Simulation summary

formula  symmetry  theory  volume [Å³/atom]  lab value
AlCuNi  Imm2  LDA  11.4  -
AlRh2Sc  Fm-3m  PBEsol  14.6  -
zinc-blende HgSe  F-43m  AM05  29.1  volume 27.98 Å³/atom (diffraction)
BaMg3Hg2  P6/mmm  PBEsol  26.2  -
hexagonal close-packed Ru  -  PBEsol  13.3  volume 13.55 Å³/atom (diffraction)
Bi2Pb2Ca  P-3m1  PET-OMAD-S (machine-learned potential)  34.5  -
NiSe  P4/nmm  r2SCAN  18.5  NiSe (P63/mmc): volume 15.51 Å³/atom (diffraction)
wurtzite BP  -  LDA  11.3  BP (F-43m): volume 11.68 Å³/atom (diffraction)
NiBeF6  R-3  HSE06  9.4  -
TiWO4  P-6m2  PBE+D3(BJ)  11.4  -
Tl3PS6  P1  r2SCAN  30.1  -
RaLiF3  Pm-3m  r2SCAN  13.5  -
CrNi2Li5O4F4  C2/m  r2SCAN+U  8.6  -
Sr2GeSe4  P2_1  r2SCAN+rVV10  28.4  Sr2GeSe4 (Ama2): volume 28.70 Å³/atom (diffraction)
Mo2NiO7  R-3  r2SCAN+U  18.0  -
YRbO2  I-42d  r2SCAN  21.8  -